MgZnI4 (Pnma) (ion: Mn2+) was studied in a hybrid's calculation of manganese's light (HSE06 ΔSCF on r2SCAN+U's structure, scaled to measurement), where its emission energy Eem of Mn²⁺ equals 1.88 eV.